Computed values

With HSE, we obtain for samarium scandate in Pnma (remark: 4f levels left out) a calculated least direct gap of 6.23 eV. Experiment gives SmScO3 (Pnma) a band gap of 5.55 eV (film, ellipsometry).
With HSE, we obtain for BaH4Se3 in Pmc2_1 a calculated band gap of 4.0 eV.
Calculations on GaCaSi in Imma with GGA-PBEsol yield an energy of formation of -0.4 eV/atom.
With r2SCAN+rVV10, we obtain for Rb3LiSe2 in Ibam a nearest neighbours (Li–Se) of 2.73 Å and a nearest neighbours (Rb–Se) of 3.33 Å.
With r²SCAN, we obtain for half-Heusler MnPdSb in F-43m a sizes of spin moments (with spin-orbit coupling, Mn) of 4.18 μB and a net spin moment (with spin-orbit coupling) of 4.21 μB per formula unit.
Calculations on K2RbSbCl6 in R3 with r2SCAN+rVV10 yield a mean Bader charge (Rb) of 0.87 e, a mean Bader charge (K) of 0.87 e, a mean Bader charge (Sb) of 1.72 e and a mean Bader charge (Cl) of -0.72 e.
Calculations on Bi2ZnZrO6 in R3 with r²SCAN yield a mean Bader charge (Bi) of 1.92 e, a mean Bader charge (Zn) of 1.37 e, a mean Bader charge (Zr) of 2.60 e and a mean Bader charge (O) of -1.30 e.
Calculations on Cu vacancy in Cu2MgSiTe3S in Cm (in the growth that favours it most) with r2SCAN+rVV10 with HSE06 band edges yield a formation energy with Fermi level at valence band top (charge 0) of 0.64 eV and a formation energy with Fermi level at valence band top (charge -1) of 0.70 eV.
Calculations on PtSmGeBr7 in Ibam with r2SCAN+rVV10 yield a volume of 36 Å³/atom.
Calculations on TlMgCl3 in Pm-3m with r²SCAN yield a calculated band gap of 4.7 eV.
Calculations on tellurium trioxide in Pnma with r²SCAN yield an electronic permittivity of 4.48, an ionic permittivity of 8.05, a refractive index of 2.12, a birefringence of 0.059, a reflectance below the gap of 0.128 and an electronic polarisability of 6.05 Å³ per formula unit.
With MACE-MPA-0 (machine-learned potential), we obtain for CdNiSnSe4 in I-4 (remark: not the ground state) a volume of 27 Å³/atom.
With GGA-PBEsol, we obtain for hafnium silicate in Cmmm (cell parameters taken from TiSiO4) (remark: without LO-TO splitting) a top optical phonon of 982 cm-1. In experiments on unstrained HfSiO4 (I41/amd), the highest zone-centre phonon is 1018 cm⁻¹ (Raman spectroscopy).
Calculations on Mn2Ga2AlIn in Pmm2 (Pmm2 order with 0% unlike pairs) with r²SCAN (remark: doubtful) yield a volume of 18 Å³/atom.
With HSE06+BSE, we obtain for Lu2Si2O7 in C2/m (+2.25% shear strain between [001] and [010]) (remark: doubtful) a binding energy of the lowest direct exciton of 1.005 eV, an energy of the lowest bright exciton of 5.496 eV and a refractive index at 589 nm with excitons of 1.844. In the lab, Lu2Si2O7 (C2/m) shows a refractive index of 1.74 (Ce-doped).
Calculations on NpICl3 in P2_1/m with r2SCAN+rVV10 shifted to the HSE06 gap yield a calculated onset above band gap of 0.01 eV, an onset of direct absorption at 10 per μm of 2.77 eV, a direct absorption at 589 nm of 2.4 per μm and an efficiency of an ideal solar cell 0.5 μm thick by direct absorption of 20.7 %.